Calculated properties

crystal; space group; case; experiment; functional; remark; result
WTiMo2S8; P3m1; neutral S vacancy (site 7 of 8), 36-atom cell; -; optB88-vdW; -; density of states within about 0.4 eV of the Fermi level 0.215 states/eV per atom
RuCoNi₂; Imm2, #44; under uniaxial strain of -1.5% in the [001] direction; -; PBEsol+DMFT; -; "largest lasting moment of a d shell in the paramagnet 0.754 μB; largest instantaneous moment of a d shell 1.617 μB; mass enhancement of the quasiparticles 1.901"
BaMnAlF7; C2/c; -; -; r2SCAN+U; -; net moment 0.00 μB per atom
Ca4Pd2Au5; P2/m; -; -; r2SCAN meta-GGA; -; "mean Bader charge (Ca) 1.43 e; mean Bader charge (Pd) -0.88 e; mean Bader charge (Au) -0.79 e"
CoFe₄Ni₃; C2, #5; -; -; MEAM (force field); -; "shear modulus (Hill average) 63.80 GPa; Young's modulus (Hill average) 171.3 GPa; Poisson's ratio (Hill average) 0.343; longitudinal speed of sound in a polycrystal 5.676 km/s; transverse speed of sound in a polycrystal 2.776 km/s; elastic Debye temperature 411.4 K"
Cs₂CdMnBr₆; R3̄m, #166; -; -; r2SCAN+U+rVV10; -; "energy above hull 11 meV/atom; density 4.65 g/cm³"
CoPd₃Si₈; Pm3̄m, #221; -; -; AM05; -; density of states within about 0.4 eV of the Fermi level 0.246 states/eV per atom
U2O(PO4)2; Cmce; -; -; r2SCAN+U; -; "nearest neighbours (P–O) 1.51 Å; nearest neighbours (U–O) 2.08 Å"
BaMg5Sb4; P-3m1; -; -; r2SCAN with spin–orbit coupling; The undoped crystal's own electrons and holes change the coefficient by 10 μV/K or more up to 10¹⁸ per cm³ at 600 K and up to 10¹⁹ at 900 K, and the second set's often at heavier doping and lower temperature too. Those values, of which some even have their sign reversed, hang on the gap, and on giving electrons and holes the same relaxation time. r2SCAN usually makes a gap too narrow. HSE06 gives these bands a gap of 0.65 eV; "undoped Seebeck coefficient with scattering by density of states (300 K) 594 μV/K; undoped Seebeck coefficient with scattering by density of states (600 K) 179 μV/K"
ScIr4ZnGa2; P4/mmm; -; -; r2SCAN meta-GGA; -; bulk modulus 227 GPa
Mg₇CdO₈; R3̄m, #166; -; -; r2SCAN meta-GGA; -; "density 4.385 g/cm³; mean distance to the nearest neighbour 2.119 Å; lattice constant a 3.006 Å; lattice constant c 59.60 Å; mean distance from the Cd site to its 6 nearest neighbours 2.320 Å"
amorphous CoTaCr (atomic ratio Co:Ta:Cr = 77:15:8); -; -; -; r2SCAN meta-GGA; "a learned potential made the glass; some cells are partly ordered; this method failed its lab check"; vibrational thermal conductivity at 300 K 0.72 W/(m K)
SrPd₂GaSn; P4/nmm, #129; -; -; r2SCAN meta-GGA; -; states at the Fermi level 0.54 per eV per atom
hexagonal zinc telluride; P6₃mc, #186; sheared by +1.12% between the [0001] and [11̄00] axes; "unstrained ZnTe (F-43m): thermal conductivity = 18 W/(m K) (300 K); unstrained ZnTe (cubic, F-43m): thermal conductivity = 0.18 W/(cm K) (300 K)"; DFT (PBEsol); -; "lowest optical phonon at the zone centre (negative if imaginary) 42.26 cm⁻¹; mean lattice thermal conductivity at 300 K 17.32 W/(m K); lattice thermal conductivity across the c axis at 300 K 17.29 W/(m K); lattice thermal conductivity along the c axis at 300 K 17.40 W/(m K); mean lattice thermal conductivity at 300 K with a single isotope of each element 17.95 W/(m K)"
K3VO2(SO4)2; P21; -; -; r2SCAN meta-GGA; signs depend on the cell's orientation; "electrons' part of the Pockels coefficient (r22) -1.85 pm/V; electrons' part of the Pockels coefficient (r32) 0.04 pm/V; electrons' part of the Pockels coefficient (r41) -0.31 pm/V; electrons' part of the Pockels coefficient (r63) -0.29 pm/V; electrons' part of the Pockels coefficient (r43) 0.04 pm/V; electrons' part of the Pockels coefficient (r52) -0.30 pm/V"
Hf₇ZrO₁₆; P1̄, #2; aluminum atom occupying a zirconium lattice site (AlZr), defect formation energy minimized over growth conditions; -; r2SCAN with HSE06 band edges; -; "formation energy with Fermi level at valence band top (charge +1) 2.12 eV; formation energy with Fermi level at valence band top (charge 0) 2.63 eV; formation energy with Fermi level at valence band top (charge -1) 3.77 eV"